With r2SCAN with HSE06 band edges, we obtain for a chlorine dopant on an oxygen site in Ba<sub>5</sub>FO<sub>12</sub>V<sub>3</sub> apatite (site 12i at 0.09 0.35 0.58) (remark: further charges may be stable) a N<sub>unpaired</sub> (q = +1) of 0.00 and a N<sub>unpaired</sub> (q = 0) of 1. Calculations on NaPb2MnF11 (C2/m) with r2SCAN+U yield an electron effective mass of 0.67 m0. With PBEsol on HSE06 bands, we obtain for conduction-band electrons in ilmenite-type zinc metagermanate a highest phonon energy ħω_max of 88 meV. With r2SCAN, against HSE06's band edges, we obtain for interstitial S in Mg2ZrO4 (C2/m) a donor ionization energy ΔE<sub>D</sub> from the conduction band edge of 3.15 eV, an acceptor level above the VBM of 3.35 eV and a depth of the deepest CTL from the closest band edge of 2.42 eV. Calculations on RbMgRhF6 (Imma) with r²SCAN yield a shear modulus μ of 32.0 GPa, a Young's modulus of 79.2 GPa, a Poisson ratio of 0.24, a ρ<sub>calc</sub> of 4.00 g cm⁻³, a B of 49.0 GPa and a Ranganathan–Ostoja-Starzewski anisotropy index of 0.22. With r2SCAN+rVV10 with HSE06 band edges, we obtain for F-43m InSb(110) with an I4/mmm La<sub>2</sub>BiO<sub>2</sub>(103) overlayer (remark: this method failed a lab check: a barrier's change between two metals on one substrate) an electron injection barrier of -0.46 eV and a hole injection barrier of 0.55 eV. Calculations on CsHg<sub>3</sub>Pd (Pm-3m) with r²SCAN yield a Pd 4d projected DOS at the Fermi level (states/eV per Pd atom) of 0.12 and a Hg 5d projected DOS at the Fermi level (states/eV per Hg atom) of 0.007. Measurements on unstrained ZnSe (P63mc) find a volume of 22.39 Å³/atom (diffraction). Calculations on wurtzite zinc selenide (-3% biaxial strain in the (10-10) plane) with Stillinger-Weber (force field) yield an atomic volume of 22.0 A^3/atom. With rev-vdW-DF2, we obtain for HgMnH6 (C2/m) a computed VBM–CBM gap of 0.00 eV. With AFQMC, we obtain for S<sub>2</sub>Se<sub>4</sub>Sn<sub>2</sub>Te (C2) an energy of cohesion of 3.088 eV per atom. Calculations on Co<sub>3</sub>V<sub>5</sub>Y (Pmm2) with r²SCAN yield an energy relative to competing phases of 39 meV per atom and a density of states at the Fermi level of 0.66 per eV per atom. With r2SCAN+rVV10, we obtain for P-6m2 TaN(10-10) on R-3m LaCuO2(01-12), fit 2 (remark: this method failed a lab check: work of separation) an ideal work of separation (W<sub>sep</sub>) of 1.05 J/m2.